Calculated properties

Task: estimate the DFT-r2SCAN result for In<sub>3</sub>GaN<sub>4</sub> (11-1) in Cm (outermost layer In<sub>2</sub>N<sub>2</sub>, subsurface InGaN<sub>2</sub>, from the bulk band edges).
Answer: surface ionisation energy 4.9 eV

Task: estimate the DFT-r2SCAN result for AgS in P6<sub>3</sub>/mmc.
Answer: number of electrons in occupied 4d states per Ag atom 9.8, centre of gravity of the occupied Ag 4d states with respect to the Fermi energy -3.77 eV, number of electrons in occupied 3p states per S atom 4.6 and centre of gravity of the occupied S 3p states with respect to the Fermi energy -3.74 eV

Q: What does r²SCAN and HSE06 give for La<sub>5</sub>Gd<sub>3</sub>O<sub>12</sub> in P1?
A: The frequency of the most intense IR-active phonon is 230 cm⁻¹, the absolute infrared intensity of the most intense band is 2370 km/mol, the total integrated IR intensity is 17720 km/mol and the largest ω<sub>LO</sub> among the polar modes is 571 cm⁻¹.

Q: What does DFT-HSE06 give for Li2ZnSnS4 in Pc?
A: The calculated E<sub>g</sub> (direct) is 3.42 eV, the calculated band-gap energy (incl. SOC) is 3.40 eV, the density ρ is 3.15 g/cm^3 and the decomposition energy (negative if stable) is -19 meV/atom.
In the lab, Li2ZnSnS4 (Pc) shows a band gap of 2.87 eV (powder, diffuse reflectance). In the lab, Li2ZnSnS4 (phase not stated) shows a density of 3.173 g/cm³ (calculated from X-ray cell).

Q: What does DFT-r2SCAN give for CdInPS in P3m1?
A: The net magnetization is 0.0 Bohr magnetons per atom.

Q: What does DFT-r2SCAN give for AgCu<sub>2</sub>PS<sub>4</sub> in Pmn2<sub>1</sub>?
A: The lowest zone-centre optic mode frequency (negative when imaginary) is 38.74 cm⁻¹, the average high-frequency dielectric constant is 7.819 and the orientationally averaged refractive index in the long-wavelength limit is 2.796.

Q: What does r²SCAN with HSE06 band edges give for H<sub>i</sub> in La<sub>3</sub>AgSiS<sub>7</sub> in P6<sub>3</sub>?
A: The E(+1/-1) - E<sub>VBM</sub> is 1.60 eV and the E<sub>CBM</sub> - E(+1/-1) is 1.20 eV.

Q: What does r²SCAN+rVV10 give for hafnium oxide (100) [Pca2<sub>1</sub>] covered by calcium pyrovanadate (101) [P-1], fit 2?
A: The work of separation per unit area is 1.19 J/m², the shortest film–substrate distance is 1.93 Å and the dipole-induced potential shift at the interface is -1.38 eV.

Task: estimate the DFT-r2SCAN result for Na<sub>3</sub>FeS<sub>3</sub> in P2<sub>1</sub>/c.
Answer: hole mass along the a-axis 1.6 m₀, hole effective mass perpendicular to the ab plane 6.2 m₀ and b-axis hole mass m<sub>h</sub>,b 10 m₀

Task: estimate the DFT-r2SCAN result for Sc3CuGe3 in C2/m.
Answer: C11 191 GPa, C12 61.8 GPa, C13 43.8 GPa, C22 186 GPa, C23 71.7 GPa and C33 193 GPa

Q: What does DFT-r2SCAN give for LaRh<sub>4</sub>In in F-43m?
A: The CIELAB lightness L* is 85, the CIELAB red-green coordinate a* is -4, the CIE b* is 5 and the C* is 6.

Task: estimate the DFT-r2SCAN result for Zr<sub>2</sub>Pd<sub>3</sub>Cu<sub>2</sub> in C2/m.
Answer: real part of the dielectric function at 633 nm 4.4 and dielectric loss factor ε″ at 633 nm wavelength 20

Q: What does r²SCAN+DMFT at 600 K with a fixed double counting, paramagnetic give for Fe<sub>7</sub>Co<sub>2</sub> in P-3m1?
A: The energy gap from paramagnetic DMFT is 0.0 eV, the highest DMFT-calculated instantaneous local moment along the quantization axis is 2.48 Bohr magnetons and the largest long-lived local moment of the paramagnet along a single axis from dynamical mean-field theory is 2.08 Bohr magnetons.

Q: What does AM05 give for Mg4Te3S in P-43m?
A: The formation energy referenced to the F-43m phases of MgTe and MgS is 31.70 meV/atom.

Q: What does DFT-PBEsol give for Ti2NbMo3N6 in R3?
A: The lowest zone-centre optic mode frequency (negative when imaginary) is 172.8 cm⁻¹, the 300 K lattice-scattering resistivity in the basal plane is 20.63 μΩ-cm, the 300 K lattice-scattering resistivity along c is 59.72 μΩ-cm, the electron-phonon interaction constant lambda is 0.457 and the 300 K electron mean free path is 5.598 nm.

Q: What does r²SCAN+rVV10 give for Rb<sub>2</sub>Cu<sub>2</sub>SeS in Amm2?
A: The energy separation between the two highest valence bands is 0.20 eV.